Calculations on MgInAl [C2/m] with r2SCAN yield an E above hull of 79 meV atom⁻¹, a cohesive energy of 2.58 eV per atom, an electronic density of states at the Fermi level N(E_F) of 0.41 per eV per atom, a band-structure Sommerfeld coefficient γ_band of 2.91 mJ/(mol K²) and a volumetric mass density of 4.33 g/cc. Calculations on Er3CrS6 [Pnnm] with r2SCAN yield an isochoric heat capacity C_V at T = 50 K of 53 J/(mol K), an isochoric heat capacity C_V at T = 100 K of 130 J/(mol K), an isochoric heat capacity C_V at T = 200 K of 204 J/(mol K), an isochoric heat capacity C_V at T = 298 K of 227 J/(mol K), an isochoric heat capacity C_V at T = 600 K of 243 J/(mol K) and an isochoric heat capacity C_V at T = 1000 K of 247 J/(mol K). With r2SCAN, we obtain for CaMgZn [P2_1/c] an E above hull of 25 meV atom⁻¹, a cohesive energy of 1.95 eV per atom, an electronic density of states at the Fermi level N(E_F) of 0.59 per eV per atom, a band-structure Sommerfeld coefficient γ_band of 4.14 mJ/(mol K²) and a volumetric mass density of 2.89 g/cc. With r2SCAN, we obtain for Fe2Zn [I4_1/amd] an E above hull of 22 meV atom⁻¹, a cohesive energy of 3.59 eV per atom, an electronic density of states at the Fermi level N(E_F) of 0.42 per eV per atom, a band-structure Sommerfeld coefficient γ_band of 2.94 mJ/(mol K²) and a volumetric mass density of 7.99 g/cc. With r²SCAN+rVV10, we obtain for Ba2YInTe5 [Cmc2_1] an isochoric heat capacity C_V at T = 50 K of 127.8 J/(mol K), an isochoric heat capacity C_V at T = 100 K of 189.0 J/(mol K), an isochoric heat capacity C_V at T = 200 K of 214.2 J/(mol K), an isochoric heat capacity C_V at T = 298 K of 219.6 J/(mol K), an isochoric heat capacity C_V at T = 600 K of 223.2 J/(mol K) and an isochoric heat capacity C_V at T = 1000 K of 224.1 J/(mol K). Calculations on Ca2In [P6_3/mmc] with r2SCAN yield an E above hull of 26 meV atom⁻¹, a cohesive energy of 2.63 eV per atom, an electronic density of states at the Fermi level N(E_F) of 1.16 per eV per atom, a band-structure Sommerfeld coefficient γ_band of 8.22 mJ/(mol K²) and a volumetric mass density of 3.40 g/cc. With r2SCAN, we obtain for La6Ag5Al [Cmmm] an E above hull of 20 meV atom⁻¹, a cohesive energy of 3.74 eV per atom, an electronic density of states at the Fermi level N(E_F) of 0.81 per eV per atom, a band-structure Sommerfeld coefficient γ_band of 23.0 mJ/(mol K²) and a volumetric mass density of 6.96 g/cc. With r2SCAN, we obtain for MoCr2Si6 [C222] an isochoric heat capacity C_V at T = 50 K of 9.0 J/(mol K), an isochoric heat capacity C_V at T = 100 K of 60.3 J/(mol K), an isochoric heat capacity C_V at T = 200 K of 147.6 J/(mol K), an isochoric heat capacity C_V at T = 298 K of 183.6 J/(mol K), an isochoric heat capacity C_V at T = 600 K of 213.3 J/(mol K) and an isochoric heat capacity C_V at T = 1000 K of 220.5 J/(mol K). Calculations on ScCo3SiC [P6/mmm] with r²SCAN, harmonic, at constant volume yield a harmonic heat capacity C_V at 298 K (r2SCAN) of 123.0 J/(mol K). Calculations on wurtsalt ZnZrN2 with r2SCAN yield an entropy of lattice vibrations at 50 K of 5.6 J/(mol K), an entropy of lattice vibrations at 100 K of 21.6 J/(mol K), an entropy of lattice vibrations at 200 K of 54.8 J/(mol K), an entropy of lattice vibrations at 298 K of 82.8 J/(mol K), an entropy of lattice vibrations at 600 K of 143.6 J/(mol K) and an entropy of lattice vibrations at 1000 K of 192.0 J/(mol K). Calculations on Sc2V2SiGe [I4mm] with PBEsol+DMFT yield an electronic specific heat coefficient of 23.154 mJ/(mol K²). With harmonic phonons in HSE06 (as a correction to r²SCAN's, with PBEsol+U's Born charges), we obtain for Mn4Ta2O9 [P-3c1] a lattice vibrational entropy at 298 K from HSE06 harmonic phonons of 316 J/(mol K), an isochoric phonon heat capacity at 298 K (harmonic, HSE06 hybrid functional) of 296 J/(mol K), a first phononic band gap edge ratio ω_top/ω_bottom from HSE06 (1 when there is no gap) of 1.02, a HSE06 highest zone-center phonon frequency without the non-analytical correction of 799 cm⁻¹, a largest imaginary phonon frequency (HSE06, given as negative, 0 if none) of 0 cm⁻¹ and a lowest HSE06 optical phonon frequency at Γ (negative if imaginary) of 59 cm⁻¹. When it is measured, the highest zone-centre phonon is 789 cm⁻¹ (polycrystal, 295 K, Raman). Calculations on Hf2AlN MAX phase with r2SCAN yield an entropy of lattice vibrations at 50 K of 7.2 J/(mol K), an entropy of lattice vibrations at 100 K of 30.0 J/(mol K), an entropy of lattice vibrations at 200 K of 72.4 J/(mol K), an entropy of lattice vibrations at 298 K of 104.4 J/(mol K), an entropy of lattice vibrations at 600 K of 168.4 J/(mol K) and an entropy of lattice vibrations at 1000 K of 218.0 J/(mol K). With r2SCAN, we obtain for TaPd5Cu2 [I4/mmm] an E above hull of 0.0 meV atom⁻¹, a cohesive energy of 4.85 eV per atom, an electronic density of states at the Fermi level N(E_F) of 0.31 per eV per atom, a band-structure Sommerfeld coefficient γ_band of 5.92 mJ/(mol K²), a volumetric mass density of 12.25 g/cc and a formation energy with SOC of -0.317 eV per atom. Calculations on Ni7Sb [Fm-3m] with PBEsol+DMFT yield an electronic specific heat coefficient of 88.88 mJ/(mol K²). Calculations on WCl6 [P-3m1] with r²SCAN+rVV10 yield an entropy of lattice vibrations at 50 K of 41.3 J/(mol K), an entropy of lattice vibrations at 100 K of 96.6 J/(mol K), an entropy of lattice vibrations at 200 K of 183.4 J/(mol K), an entropy of lattice vibrations at 298 K of 244.3 J/(mol K), an entropy of lattice vibrations at 600 K of 360.5 J/(mol K) and an entropy of lattice vibrations at 1000 K of 448.7 J/(mol K). Experimentally, WCl6 (R-3) has a standard entropy of 238.5 J/(mol K) (298 K). Calculations on Ti2CrNiIr2Al2 [P-4m2] with r2SCAN yield an E above hull of 0.0 meV atom⁻¹, a cohesive energy of 5.67 eV per atom, an electronic density of states at the Fermi level N(E_F) of 0.49 per eV per atom, a band-structure Sommerfeld coefficient γ_band of 9.28 mJ/(mol K²), a volumetric mass density of 9.75 g/cc and a formation energy with SOC of -0.801 eV per atom. Calculations on Zr4TiN5 [I4/m] with PET-MAD, by thermodynamic integration yield a melting point predicted by a universal machine-learning interatomic potential of 3295 K, a latent heat of fusion (universal MLIP) of 543 kJ/mol and a volume change on fusion calculated with a universal interatomic potential of 20.2 %. With PBEsol+DMFT, we obtain for RhCo7 [P-6m2] an electronic specific heat coefficient of 105.52 mJ/(mol K²). Calculations on MgCdTe2 [P-4m2] with r²SCAN+rVV10, harmonic, at constant volume yield a harmonic heat capacity C_V at 298 K (r2SCAN) of 95.6 J/(mol K). Calculations on Ba3Ga3NbSi2O14 [P321] with r²SCAN, harmonic, at constant volume yield a harmonic heat capacity C_V at 298 K (r2SCAN) of 423 J/(mol K). Calculations on TiCu5Zn4 [P4/mmm] with r2SCAN yield an E above hull of 31 meV atom⁻¹, a cohesive energy of 3.12 eV per atom, an electronic density of states at the Fermi level N(E_F) of 0.36 per eV per atom, a band-structure Sommerfeld coefficient γ_band of 8.5 mJ/(mol K²) and a volumetric mass density of 8.13 g/cc. With r²SCAN+U, we obtain for TlSr4Fe2O9 [Fmm2] an E above hull of 1 meV atom⁻¹, an electronic density of states at the Fermi level N(E_F) of 0.11 per eV per atom, a band-structure Sommerfeld coefficient γ_band of 4.2 mJ/(mol K²), a volumetric mass density of 6.15 g/cc and a formation energy with SOC of -2.316 eV per atom. Calculations on Co4Pt [I4/m] with r2SCAN yield an E above hull of 58 meV atom⁻¹, a cohesive energy of 4.95 eV per atom, an electronic density of states at the Fermi level N(E_F) of 0.92 per eV per atom, a band-structure Sommerfeld coefficient γ_band of 10.80 mJ/(mol K²), a volumetric mass density of 12.05 g/cc and a formation energy with SOC of -0.033 eV per atom. With r2SCAN, we obtain for Ba2ZnAl4Si3 [P-4m2] an E above hull of 73 meV atom⁻¹, a cohesive energy of 3.67 eV per atom, an electronic density of states at the Fermi level N(E_F) of 0.25 per eV per atom, a band-structure Sommerfeld coefficient γ_band of 5.9 mJ/(mol K²) and a volumetric mass density of 4.05 g/cc. With PBEsol+DMFT, we obtain for FeIr3 [Pm-3m] (remark: not the ground state) an electronic specific heat coefficient of 13.744 mJ/(mol K²). With r2SCAN, we obtain for Ru3Be17 [Im-3] an E above hull of 0.0 meV atom⁻¹, a cohesive energy of 4.46 eV per atom, an electronic density of states at the Fermi level N(E_F) of 0.14 per eV per atom, a band-structure Sommerfeld coefficient γ_band of 6.8 mJ/(mol K²) and a volumetric mass density of 4.21 g/cc. Measurements on it find a density of 4.158 g/cm³ (X-ray density). With PBEsol+DMFT, we obtain for PtNi4 [I4/m] (+2.4% equibiaxial strain in (001)) an electronic specific heat coefficient of 67.40 mJ/(mol K²). With r²SCAN+rVV10, we obtain for CdCl2-type MgCl2 an isochoric heat capacity C_V at T = 50 K of 14.4 J/(mol K), an isochoric heat capacity C_V at T = 100 K of 39.3 J/(mol K), an isochoric heat capacity C_V at T = 200 K of 61.8 J/(mol K), an isochoric heat capacity C_V at T = 298 K of 68.4 J/(mol K), an isochoric heat capacity C_V at T = 600 K of 73.2 J/(mol K) and an isochoric heat capacity C_V at T = 1000 K of 74.1 J/(mol K). In the lab, it shows a heat capacity of 71.4 J/(mol K) (298 K). Calculations on Ca2IrGe2 [C2/m] with r2SCAN yield an E above hull of 0.0 meV atom⁻¹, a cohesive energy of 4.57 eV per atom, an electronic density of states at the Fermi level N(E_F) of 0.35 per eV per atom, a band-structure Sommerfeld coefficient γ_band of 4.10 mJ/(mol K²), a volumetric mass density of 6.47 g/cc and a formation energy with SOC of -0.750 eV per atom. Calculations on SrCa2Bi2 [P-3m1] with r²SCAN+rVV10 yield an entropy of lattice vibrations at 50 K of 42.5 J/(mol K), an entropy of lattice vibrations at 100 K of 100.0 J/(mol K), an entropy of lattice vibrations at 200 K of 176.0 J/(mol K), an entropy of lattice vibrations at 298 K of 224.0 J/(mol K), an entropy of lattice vibrations at 600 K of 310.0 J/(mol K) and an entropy of lattice vibrations at 1000 K of 373.0 J/(mol K). With r2SCAN, we obtain for CaNi4C [P6/mmm] an E above hull of 20 meV atom⁻¹, a cohesive energy of 4.83 eV per atom, an electronic density of states at the Fermi level N(E_F) of 0.60 per eV per atom, a band-structure Sommerfeld coefficient γ_band of 8.46 mJ/(mol K²) and a volumetric mass density of 6.61 g/cc.